r2SCAN meta-GGA predicts that In$_{2}$Ag$_{2}$GeO$_{6}$ [C2/m, #12] has an energy above hull of 70 meV/atom, a cohesive energy of 4.19 eV/atom and a density of 6.37 g/cm³.
G₀W₀@r2SCAN predicts that pyrite-type MgSe$_{2}$ has a computed excess of the least direct gap over the band gap by G0W0, before the exciton of 0.19 eV.
r2SCAN meta-GGA predicts that AgGa5S8 [P-42m] (remark: without LO-TO splitting) has a top optical phonon of 392 cm⁻¹.
r2SCAN+rVV10 gives 4Hc-TaSe$_{2}$ a rms displacement along one axis at 298 K (Ta) of 0.077 Å and a rms displacement along one axis at 298 K (Se) of 0.082 Å.
r2SCAN meta-GGA gives Sn$_{2}$AuLa$_{6}$ [P$\bar{6}$2m, #189] a magnetisation of 0.12 T and a spin polarisation at Fermi level of 80 %.
HSE06 hybrid DFT gives the (11-20) surface of Mg3MoO6 [R3] (ending in 2 O over O, from the bulk band edges) a surface electron affinity of 4.50 eV.
r2SCAN+rVV10 gives W$_{2}$Ta$_{3}$ [I4/mmm, #139] a width of the hyperbolic range of photon energy of 0.00 eV, a chroma C* of 3, a lightness L* of 78, a redness a* of 0.00, a yellowness b* of 3 and a least plasma energy over polarisations of 6.13 eV.
WC predicts that GaInTeS$_{5}$ [P1, #1] has a mean electron mass of 0.86 electron masses.
HSE06 hybrid DFT predicts that AlGaN2 [P3m1] (+2.4% uniaxial strain along [11-20]) has a mean electron mass of 0.25 electron masses.
r2SCAN meta-GGA predicts that ordered Ta$_{2.5}$Nb$_{2.5}$Mo [C2/m, #12] has a permittivity at 633 nm (ε1) of -2.4 and a permittivity at 633 nm (ε2) of 17.
r2SCAN meta-GGA predicts that WZrCaO$_{6}$ [P$\bar{3}$1c, #163] has a mean electron mass of 4.60 electron masses.
r2SCAN meta-GGA predicts that BaGeSi3O9 [P-6c2] has an electrons per atom (filled shells, Si 3p) of 0.9, a band centre from the valence band top (filled shells, Si 3p) of -4.70 eV, an electrons per atom (filled shells, O 2p) of 5.2 and a band centre from the valence band top (filled shells, O 2p) of -2.88 eV.
r2SCAN meta-GGA predicts that Sr2Lu2O5 [P21/m] has a density of 7.55 g/cm³, an energy above competing phases of 33 meV/atom and a cohesive energy of 6.39 eV/atom.
vdW-DF-cx predicts that 6R-TaS$_{2}$ [R3m, #160] has a density of states within about 0.2 eV of the Fermi level of 0.564 states/eV per atom.
r2SCAN meta-GGA predicts that Ba$_{4}$LiSb$_{3}$O$_{12}$ [Im$\bar{3}$m, #229] has an electron Frohlich coupling of 2.09, an electron polaron binding of 118 meV, an electron polaron mass of 0.58 m_e, a hole Frohlich coupling of 4.46 and a hole polaron binding of 262 meV.
r2SCAN with spin–orbit coupling gives Ba2Ca2As2O [I4/mmm] (remark: The undoped crystal's own electrons and holes change the coefficient by 10 μV/K or more up to 10¹⁸ per cm³ at 900 K, and the second set's often at heavier doping and lower temperature too. Those values hang on the gap, and on giving electrons and holes the same relaxation time. r2SCAN usually makes a gap too narrow. HSE06 gives these bands a gap of 0.97 eV) a undoped conductivity over relaxation time (a, 600 K) of 0.0052 ×10¹⁸ per Ω m s, a undoped conductivity over relaxation time (a, 900 K) of 0.090 ×10¹⁸ per Ω m s, a undoped conductivity over relaxation time (c, 600 K) of 0.00073 ×10¹⁸ per Ω m s and a undoped conductivity over relaxation time (c, 900 K) of 0.011 ×10¹⁸ per Ω m s.
r2SCAN meta-GGA predicts that Sc$_{4}$FeCl$_{5}$ [P4$_{2}$/nnm, #134] has an energy above hull of 0.0 meV/atom, a cohesive energy of 4.47 eV/atom and a density of 3.17 g/cm³.
As measured, SrPd3O4 (Pm-3n) has a band gap of 0.22 eV (cubic NaPt3O4-type, ceramic, transport measurements). HSE06 hybrid DFT gives SrPd3O4 [Pm-3n] a computed band gap of 0.31 eV.
r2SCAN with HSE06 band edges predicts that Tm$_{Ba}$ in NZP-type BaZr$_{4}$P$_{6}$O$_{24}$ (remark: 4f levels left out) has a transition level above valence band (+1/0) of 5.38 eV, a transition level below conduction band (+1/0) of 1.05 eV, a transition level above valence band (0/-1) of 5.91 eV and a transition level below conduction band (0/-1) of 0.52 eV.
PBEsol+D3(BJ) predicts that SnS$_{2}$ [Fd$\bar{3}$m, #227] (3 GPa) has a hole mass (harmonic mean over directions) of 0.637 m_e.
phonons alone in r2SCAN, at 300 K predicts that Sc5GaS4 [I4/m] has a mean free path of electrons at 300 K in r2SCAN, with any correction for spin-orbit coupling of 7.5 nm and a phonon-limited resistivity at 300 K in r2SCAN, with any correction for spin-orbit coupling of 26.36 μΩ cm.
r2SCAN+rVV10 with HSE06 band edges predicts that V$_{Ag}$ in InAgTeSe [Cc, #9] (at the defect's most favorable μ limit) has a formation energy with Fermi level at valence band top (charge 0) of 0.74 eV and a formation energy with Fermi level at valence band top (charge -1) of 0.78 eV.
r2SCAN+rVV10 predicts that the 121Sb Mössbauer spectrum of La4GeSbN [Cmcm] has an isomer shift against InSb (Sb) of 1.50 mm/s, a quadrupole coupling (Sb) of 2.76 mm/s, a field gradient Vzz (Sb) of -6.29 ×10²¹ V/m² and a field gradient's asymmetry (Sb) of 0.62.
r2SCAN meta-GGA gives Al on B's site next to B on N's site in h-BN [P63/mmc] (remark: Al_B–B_N(+4) may not be converged; Al_B–B_N(+3) may not be converged) a transition level above valence band (+4/+3) of -0.50 eV.
r2SCAN meta-GGA predicts that Sn$_{3}$Rh$_{9}$Y$_{3}$Ge$_{2}$ [P$\bar{6}$2m, #189] has a mean Bader charge (Y) of 1.75 e, a mean Bader charge (Rh) of -0.77 e, a mean Bader charge (Sn) of 0.49 e and a mean Bader charge (Ge) of 0.11 e.
r2SCAN+rVV10 shifted to the HSE06 gap gives ordered InTe$_{0.5}$Se$_{0.5}$ [P$\bar{6}$m2, #187] a computed onset above band gap of 0.06 eV, an onset of direct absorption at 10 per μm of 2.88 eV, a direct absorption at 589 nm of 3.3 per μm and an efficiency of an ideal solar cell 0.5 μm thick by direct absorption of 20.3 %.
rMS-RPBEl predicts that HfMo2 [Fd-3m] has a density of states within about 0.4 eV of the Fermi level of 0.571 states/eV per atom.
G₀W₀@r2SCAN predicts that pyrite-type MnSe$_{2}$ (geometry optimized with r2SCAN) has a computed least direct gap of 1.59 eV.
r2SCAN meta-GGA gives Ni2RhS4 [Imma] a resistivity times mean free path along worst axis of 28.9 ×10⁻¹⁶ Ω m² and a spin polarisation of current of -30 %.
r2SCAN meta-GGA gives CuRh$_{2}$Y$_{3}$ [P$\bar{3}$m1, #164] an energy of formation of -0.67 eV per atom.
r2SCAN+rVV10 gives La$_{2}$SbN [Pnma, #62] a bulk over shear modulus of 1.96, a longitudinal sound speed of 3.44 km/s, a transverse sound speed of 1.90 km/s, a mean sound speed of 2.11 km/s, a Debye temperature of 209 K and a minimum lattice thermal conductivity of 0.44 W/(m K).
r2SCAN with HSE06 band edges gives Ni on Ge's site in zinc-blende GeSi [F-43m] (remark: further charges may be stable) a transition level above valence band (0/-1) of 0.54 eV, a transition level below conduction band (0/-1) of 0.56 eV, a transition level above valence band (-1/-2) of 0.89 eV and a transition level below conduction band (-1/-2) of 0.21 eV.